Calculated properties

At the GW (G₀W₀@HSE06) level, TaIrSi (space group F-43m) (-2.25% biaxial strain in the (001) plane, other dimensions held) shows a calculated Eg (direct) of 1.983 eV.

According to DFT (LDA), hafnium trisulfide (space group Cmcm) (+2% biaxial strain in the (010) plane) has a calculated Eg (direct) of 0.858 eV. Measurements on HfS3 (monoclinic ZrSe3-type, P21/m) find a smallest direct gap of 2.3 eV (nanostructure, UV-vis-NIR absorption).

According to DD-PBE0, La4N2S3 (space group C2/c) has a calculated Eg (direct) of 2.816 eV.

At the GW (G₀W₀@r2SCAN) level, h-BN (space group P63/mmc) (+1.2% shear strain between [11-20] and [0001]) shows a calculated Eg (direct) of 6.552 eV. As measured, BN (hexagonal (h-BN), P63/mmc) has a smallest direct gap of 6.4 eV (film, 300 K, photocurrent spectroscopy).

At the hybrid DFT (HSE06) level, In6GaP4As3 (space group R3m) shows a calculated Eg (direct) of 0.777 eV.

At the DFT (r2SCAN) level, CdBiAsO5 (space group P-1) (+3% biaxial strain in the (001) plane) shows a calculated Eg (direct) of 3.722 eV.

According to vdW-DF-cx, CsAu2Cl2I (space group P21/m) has a calculated Eg (direct) of 1.204 eV.

At the hybrid DFT (HSE06) level, B1 gallium nitride (+3% biaxial strain in the (110) plane) shows a calculated Eg (direct) of 3.319 eV, a ΔE vs. the undeformed cell of 28.85 meV per atom and a mean in-plane stress σ∥ (positive = tensile) of 15.76 GPa. Experiment gives unstrained GaN (P63mc) a band gap of 3.5 eV (bulk).